Computed values

Crystal  Symmetry  Functional  Mean atomic volume [Å³/atom]  experiment
monoclinic Mo₂CoNi₃Si₆  Pm, No. 6  PBEsol  13.5  -
tetragonal PtSO₄  I4̄, No. 82  PET-MAD-S 1.6 (machine-learned potential)  12.1  -
Ru3AlGe2  P4/mmm  r2SCAN  13.4  -
triclinic AgAlIBr₃  P1, No. 1  HSE06  38.4  -
tetragonal Fe₂PtNi₉  P4/mmm, No. 123  PBEsol  11.0  -
tetragonal LaRuRhAs₂  I4̄m2, No. 119  r2SCAN  19.3  -
rhombohedral In₄NPSb₂  R3m, No. 160  LDA  26.6  -
orthorhombic Sr₄RhZn₃  Pmm2, No. 25  r2SCAN  29.8  -
orthorhombic BaCaGa₄O₈  Imm2, No. 44  r2SCAN+rVV10  13.8  volume 14.01 Å³/atom (293 K, diffraction)
cubic In₃AlAs₄  P4̄3m, No. 215  r2SCAN+rVV10  26.6  -
orthorhombic Zr₂Tc  Cmcm, No. 63  r2SCAN  19.6  -
monoclinic TmB₁₈C₃  C2/c, No. 15  r2SCAN  7.5  -